Calculated properties

PET-OMAD-S (machine-learned potential) gives Pt (space group No. 225) an average volume per atom of 15.0 Å³/atom. When Pt (Fm-3m) is measured, the volume is 15.08 Å³/atom (diffraction). MEAM (force field) gives Li (space group No. 225) (biaxial ε∥ = +1.2%, (110) plane) an average volume per atom of 21.6 Å³/atom. When unstrained Li (Fm-3m) is measured, the volume is 21.35 Å³/atom (diffraction).